GGA-PBE predicts that rock-salt NaF (space group Fm-3m) has a Poisson's ratio (Voigt–Reuss–Hill average) of 0.231, a polycrystalline longitudinal sound velocity of 5.655 km s⁻¹, a transverse elastic wave velocity in the polycrystal of 3.345 km s⁻¹ and a θD from the mean sound velocity of 469.8 K. Experiment gives it a Poisson's ratio of 0.24, a longitudinal speed of sound of 5.67 km/s (298 K), a transverse speed of sound of 3.33 km/s (isotropic speed) and a Debye temperature of 492 K (from elastic constants at 4.2 K).

GGA-PBEsol predicts that AlAs has a Poisson's ratio (Voigt–Reuss–Hill average) of 0.269, a hardness (Vickers, empirical estimate) of 5.977 GPa, a polycrystalline longitudinal sound velocity of 5.819 km s⁻¹, a transverse elastic wave velocity in the polycrystal of 3.273 km s⁻¹ and a θD from the mean sound velocity of 381.8 K. In the lab, it shows a Poisson's ratio of 0.3 (zincblende), a microindentation hardness of 5 GPa (sphalerite, 50 g load), a longitudinal speed of sound of 5.7 km/s (approximate, derived from GaAs/AlAs superlattice line frequencies with elastic model, along growth axis, Raman folded acoustic phonons) and a Debye temperature of 416 K (single crystal).